First-principles data

vanadium tungsten carbide (VWC) (I4̄m2) | GGA-PBEsol | elastic constant C33: 283.7 GPa | elastic constant C44: 128.7 GPa | Drude plasma energy (mean over directions): 3.866 eV | Drude plasma energy (in the basal plane): 4.466 eV | Drude plasma energy (along c): 2.227 eV | resistivity times mean free path, ρλ (mean over directions): 11.12 10⁻¹⁶ Ω m²
delafossite silver indium oxide | GGA-PBEsol | elastic constant C33: 320.7 GPa | elastic constant C44: 11.13 GPa | Poisson's ratio (Hill average): 0.383
BInPSb (R3m), +1.5% biaxial strain in the (0001) plane | GGA-PBEsol | elastic constant C33: 173.7 GPa | elastic constant C44: 37.17 GPa | energy relative to the unstrained cell: 4.596 meV/atom | mean in-plane stress, positive in tension: 2.372 GPa | Poisson's ratio (Hill average): 0.234 | longitudinal speed of sound in a polycrystal: 4.960 km/s
rutile zinc fluoride | GGA-PBEsol | elastic constant C33: 198.5 GPa | elastic constant C44: 34.42 GPa | Poisson's ratio (Hill average): 0.357 [measured: C33 = 192.2 GPa, C44 = 39.5 GPa, Poisson's ratio = 0.334 (rutile, 296 K, Hill average from single-crystal elastic constants, ultrasonic pulse)]
NbMoSiC (P-6m2) | r²SCAN | elastic constant C33: 333.0 GPa | elastic constant C44: 198.8 GPa | Poisson's ratio (Hill average): 0.288 | longitudinal speed of sound in a polycrystal: 7.339 km/s | transverse speed of sound in a polycrystal: 4.005 km/s | elastic Debye temperature: 560.9 K